Compound  Space group  observed  Theory  Result
CdCl2-type cobalt chloride  -  optical gap = 3.35 eV (single crystal, charge-transfer absorption edge)  r²SCAN0  computed E_g^dir 5.82 eV
monoclinic Sr₂GaSiP  P2₁/m  -  HSE06  computed E_g^dir 0.96 eV; bandgap calculated with spin–orbit coupling (SOC) 0.44 eV
hexagonal Cs₃Mo₂Br₉  P6₃/mmc  -  HSE06  computed E_g^dir 3.30 eV
monoclinic CrNbI₆  Cm  -  HSE06  computed E_g^dir 0.84 eV
triclinic C₂₆H₂₈N₆  P1̄  -  r²SCAN+rVV10  computed E_g^dir 3.44 eV
LaAl3(BO3)4  R32  -  HSE06  computed E_g^dir 7.29 eV; bandgap calculated with spin–orbit coupling (SOC) 7.13 eV; density 4.06 g/cm^3; energy relative to the most stable decomposition products 18 meV/atom
tetragonal Al₂MoO₆  P4₂/mnm  -  HSE06  computed E_g^dir 2.21 eV
BaLa2ZnO5  I4/mcm  optical gap = 4.7 eV (roughly, from a Tauc plot for an indirect gap, at an unstated temperature, by diffuse reflectance, on a powder)  HSE06  computed E_g^dir 4.93 eV; bandgap calculated with spin–orbit coupling (SOC) 4.62 eV
orthorhombic Sr₂InGaO₅  Cmc2₁  -  HSE06  computed E_g^dir 3.98 eV; bandgap calculated with spin–orbit coupling (SOC) 3.88 eV
Cs2Ni2PaS4  C2/m  -  HSE06  computed E_g^dir 0.90 eV; bandgap calculated with spin–orbit coupling (SOC) 0.88 eV
rhombohedral BiAlF₆  R3̄  -  HSE06  computed E_g^dir 7.07 eV; bandgap calculated with spin–orbit coupling (SOC) 6.04 eV; computed min. direct gap (incl. SOC) 6.07 eV
orthorhombic Sr₂Ta₂O₇ (strontium pyrotantalate)  Cmcm  band gap = 4.6 eV  HSE06  computed E_g^dir 4.43 eV
orthorhombic Ca₂SiS₄ (calcium thiosilicate)  Pnma  -  HSE06  computed E_g^dir 4.25 eV
beta-sodium diuranate  -  -  HSE06  computed E_g^dir 3.70 eV
orthorhombic LaInTe₂  Amm2  -  r²SCAN+rVV10  computed E_g^dir 0.51 eV; bandgap calculated with spin–orbit coupling (SOC) 0.29 eV
rhombohedral Si₂C₃H₆  R3̄c  -  HSE06  computed E_g^dir 4.77 eV